First-principles data

HSE06+D3(BJ) predicts that C6H14O5 (C2, No. 5) (at 1.5 GPa) has a conduction-band effective mass of 2.86 m0.

r2SCAN+D3(BJ)-ATM gives Ca2ScCu9(100) (C2/m, No. 12) (4.1 Å film) a work function φ of 3.3 eV.

r2SCAN+rVV10 predicts that MgNi5As4 (Cmc21, No. 36) has a magnetization M of 0.0 μ_B/atom.

r2SCAN+rVV10 predicts that ordered MoS1.5Se0.5 (Pm, No. 6) has a mass density of 5.316 g/cm^3, an avg. NN distance rNN of 2.426 Å, a unit-cell parameter a of 5.807 Å, a unit-cell parameter b of 3.210 Å, a lattice parameter c of 6.151 Å and a cell angle beta (conventional cell) of 90.55 °.

PET-OMAD-S (machine-learned potential) gives Ru2CuAl3 (Cmmm, No. 65) (at 5 GPa) a frequency of the lowest Γ-point optical mode (negative values denote imaginary frequencies) of 144.3 cm^-1.

r2SCAN+U gives CoHPO4·H2O (R-3, No. 148) a per-atom electron population of the occupied O(2p) states of 5.1 and an occupied O 2p band center relative to the valence band maximum of -4.03 eV.

hybrid DFT (HSE06) gives PbHf(AsO4)2 (C2/m, No. 12) a calculated smallest valence-to-conduction band separation at the same k-point of 5.53 eV, a calculated electronic band gap Eg with SOC included of 5.04 eV and a calculated direct gap Eg,dir with spin-orbit coupling included of 5.05 eV.

DFT (r2SCAN) gives K3Cd2SbO6 (C2/m) a calculated band gap of 2.4 eV.

DFT (r2SCAN) gives Y9N11 (P4/mmm, No. 123) a mass density of 5.15 g/cm^3, a decomposition energy ΔEd (compound minus competing phases) of 64 meV atom⁻¹ and an E_coh per atom of 6.19 eV/atom.

r2SCAN+rVV10 gives CaThBr6 (Pmma, No. 51) a second-order elastic constant C11 of 71.0 GPa, a second-order elastic constant C12 of 26.8 GPa, a second-order elastic constant C13 of 11.5 GPa, a second-order elastic constant C22 of 61.3 GPa, a second-order elastic constant C23 of 22.9 GPa and a second-order elastic constant C33 of 24.5 GPa.

rVV10 predicts that a 2D form of ordered Sn0.6Ge0.4SSe (Cm, No. 8) (2 layers) has an energy of cleavage of 0.4 J m-2.

DFT (PBEsol) predicts that Ag3CuAl2 (Amm2, No. 38) has a calculated band gap of 0.0 eV.

DFT (r2SCAN) gives BaCa2Mg9 (R-3m, No. 166) a V/N of 29 A^3/atom.

r2SCAN+U predicts that Y2NiCoO6 (P21/c, No. 14) has a formation enthalpy of -2.6 eV/atom.

r2SCAN + SOC gives ordered Mg0.5Cd0.5SnP2 (I-4, No. 82) an intrinsic thermopower at 900 K with a scattering rate proportional to the density of states of -743 uV/K.

DFT (r2SCAN) gives Fe4Pd15Cu (P4/mmm, No. 123) a V/N of 14 A^3/atom.

r2SCAN+rVV10 gives Pb2IBrF2 (P4mm, No. 99) an avg. Bader charge (Pb) of 1.41 e, an avg. Bader charge (I) of -0.55 e, an avg. Bader charge (Br) of -0.65 e and an avg. Bader charge (F) of -0.81 e.

r2SCAN shifted to the HSE06 gap predicts that MgCd(NO2)4·2H2O (C2/c, No. 15) has a static refractive index n(0) of 1.58, a clamped-ion dielectric permittivity ε(∞) of 2.51, a refractive index at a wavelength of 589 nm of 1.61, a Δn (long-wavelength limit) of 0.120, an optical anisotropy Δn (589 nm) of 0.129 and a νd of 38.

DFT (r2SCAN) gives Ca7Ag3N2 (Cmmm, No. 65) a real part of the dielectric constant at a wavelength of 633 nm of 3.5 and an imaginary part of the relative permittivity at 633 nm of 5.2.

DFT (PBEsol) gives Ga2O3 (Ia-3, No. 206) (at 3 GPa) a V/N of 10 A^3/atom. Experiment gives Ga2O3 (C2/m) at ambient pressure a volume of 10.44 Å³/atom (273 K, diffraction).

SOGGA gives RuWPtAl (F-43m, No. 216) a density of states within about 0.2 eV of the Fermi energy of 1.137 states/eV per atom and a mean Fermi velocity ⟨vF⟩ of 2.145 10⁵ m/s.

DFT (r2SCAN) predicts that Sc8NiZn2 (C2/m, No. 12) has a bulk modulus B0 of 70 GPa.

DFT (r2SCAN) gives VCrRu (Amm2, No. 38) a magnetization M of 0.4 μ_B/atom.

r2SCAN+rVV10 with HSE06 band edges gives a BaO2(001) (I4/mmm)/AlAs(100) (F-43m) stack a valence-band offset (BaO2 minus AlAs) of -0.59 eV and a conduction-band offset (BaO2 minus AlAs) of 1.28 eV.

DFT (r2SCAN) gives Ag2MgSiSe3S (Cm, No. 8) (remark: signs depend on the cell's orientation) a r51 Pockels coefficient of 1.96 pm/V, a r42 Pockels coefficient of -1.78 pm/V, a r13 Pockels coefficient of 1.26 pm/V, a r23 Pockels coefficient of -1.13 pm/V, a r11 Pockels coefficient of -0.33 pm/V and a r62 Pockels coefficient of 0.32 pm/V.

DFT (r2SCAN) predicts that Sr2LaMg2In2 (R-3m, No. 166) has a V/N of 35 A^3/atom.

r2SCAN+rVV10 predicts that RbSrVS4 (P21/m, No. 11) has a bulk modulus B0 of 21 GPa.

r2SCAN+rVV10 predicts that lüneburgite (Mg3[BPO4(OH)3]2·6H2O) has a convex hull distance ΔE_hull of 0.0 meV atom⁻¹, an E_coh per atom of 4.56 eV/atom and a mass density of 2.27 g/cm^3. As measured, it has a density of 2.204 g/cm³ (lünebergite, X-ray density).

PET-MAD-S 1.6 (machine-learned potential) gives Cs4Li4Te3S (I4mm) a V/N of 33 A^3/atom.

DFT (r2SCAN) predicts that Mo2CoNi (Pmm2, No. 25) has a largest magnetic moment from the spin density integrated over an atomic sphere of 1.28 Bohr magnetons.

DFT (r2SCAN) predicts that CuSc4N3 (P63/mmc, No. 194) has a closest Sc–N contact distance of 2.19 Å and a closest Cu–Sc contact distance of 2.81 Å.

hybrid DFT (HSE06) gives selenium-site bromine in In2Se3 (Cc, No. 9) (site 4a at 0.12 0.42 0.35) an E(1+/0) - E_VBM of 1.46 eV and an E_CBM - E(1+/0) of 0.02 eV.